First-principles data

Ga2AuBa6N (P2_1/c) by r2SCAN => quadrupole coupling size (N) 0.313 MHz, highest NQR line (N) 0.287 MHz
Tl2SiF6 (Fm-3m) by r2SCAN => electronic permittivity 2.54, ionic permittivity 9.67, refractive index 1.59, birefringence 0.000, reflectance below the gap 0.052, electronic polarisability 12.2 Å³ per formula unit; vs lab value: refractive index 1.546 (powder, at 589 nm, grain immersion in white light)
Rb2YbCdAs2 (P-4m2) by r2SCAN+rVV10 => shear modulus 15.1 GPa, Young's modulus 38.4 GPa, Poisson ratio 0.27, density 5.49 g/cm³, hydrostatic bulk modulus 27.8 GPa, universal anisotropy index 0.99
VNbAcO6 (C2) by r2SCAN+U => field gradient Vzz (Ac) -15.6 ×10²¹ V/m², field gradient's asymmetry (Ac) 0.28, field gradient Vzz (Nb) -6.12 ×10²¹ V/m², field gradient's asymmetry (Nb) 0.63, quadrupole coupling size (Nb) 47.4 MHz, highest NQR line (Nb) 7.64 MHz
In0.5625Al0.4375P/AlAs0.75P0.25 heterojunction, strained to GaAs (001) by HSE06 with spin–orbit coupling => electron barrier from the first layer into the second -0.202 eV, hole barrier from the first layer into the second -0.060 eV, computed first layer's gap 2.203 eV, computed second layer's gap 1.941 eV
Y2Sr2O5 (P4/mmm) by v2-sregTM (remark: doubtful) => hole mass (harmonic mean over directions) 1.293 m_e
Al2Ce3I2 (C2/m) by r2SCAN+rVV10 => mean Bader charge (Ce) 1.22 e, mean Bader charge (Al) -1.05 e, mean Bader charge (I) -0.77 e
ReMoS3Se (P2/m), 2D sheet, 1-layer by rVV10 => cleavage energy 0.50 J/m2